Simulation summary

r2SCANh gives Ba4As2O (Cmce, #64) a theoretical minimum direct energy gap of 1.55 eV, a crystal density of 5.14 g/cc and an energy above the lowest-energy combination of other phases of -23 meV per atom.
HSE06 hybrid DFT predicts that potassium sodium sulfide (K2Na4S3) (I4/mmm, #139) has a theoretical minimum direct energy gap of 3.47 eV.
HSE06 hybrid DFT gives NbTeI3 (P2/c, #13) a theoretical minimum direct energy gap of 1.28 eV.
HSE06 hybrid DFT gives AlCd2SbO6 (P2_1/c, #14) a theoretical minimum direct energy gap of 3.38 eV.
HSE06 hybrid DFT gives ZnSrPF (P4/nmm, #129) a theoretical minimum direct energy gap of 1.71 eV.
DFT (PBE) gives CsGdZnTe3 (Cmcm) a theoretical minimum direct energy gap of 0.95 eV. In experiments on it, the band gap is 2.13 eV (single crystal, single-crystal optical absorption).
HSE06 hybrid DFT predicts that potassium fluoroberyllate (K2BeF4) (Fd-3m, #227) has a theoretical minimum direct energy gap of 8.30 eV.
HSE06 hybrid DFT predicts that lithium zirconium oxide (Li8ZrO6) (R-3, #148) has a theoretical minimum direct energy gap of 6.96 eV, a crystal density of 3.05 g/cc and an energy above the lowest-energy combination of other phases of 1 meV per atom. Measurements on Li8ZrO6 (R-3) find a density of 2.99 g/cm³.
HSE06 hybrid DFT predicts that TlTeBrF6 (R3m) has a theoretical minimum direct energy gap of 3.10 eV.
HSE06 hybrid DFT predicts that CsPb2LaF8 (P-3m1) has a theoretical minimum direct energy gap of 6.10 eV, a crystal density of 5.83 g/cc and an energy above the lowest-energy combination of other phases of 40 meV per atom.
HSE06 hybrid DFT predicts that GaSnO4B (Pbcn, #60) has a theoretical minimum direct energy gap of 2.49 eV.
HSE06 hybrid DFT gives silver niobium oxide (AgNbO3) (Pm-3m, #221) a theoretical minimum direct energy gap of 3.03 eV, a crystal density of 6.70 g/cc and an energy above the lowest-energy combination of other phases of 64 meV per atom. As measured, AgNbO3 (Pbcm) has an optical gap of 2.8 eV (roughly, at an unstated temperature, by optical absorption, on a polycrystal). As measured, AgNbO3 (phase not stated) has a density of 6.8 g/cm³ (theoretical (X-ray) density).
HSE06 hybrid DFT gives Cs4SrCdSe4 (I222) a theoretical minimum direct energy gap of 3.11 eV.
HSE06 hybrid DFT gives cesium silver gallium fluoride (Cs2AgGaF6) (R-3m, #166) a theoretical minimum direct energy gap of 4.96 eV.
HSE06 hybrid DFT predicts that AlSc2C2Cl (R3m, #160) has a theoretical minimum direct energy gap of 1.65 eV.
HSE06 hybrid DFT gives Be2CaAsP (P-3m1, #164) a theoretical minimum direct energy gap of 2.04 eV.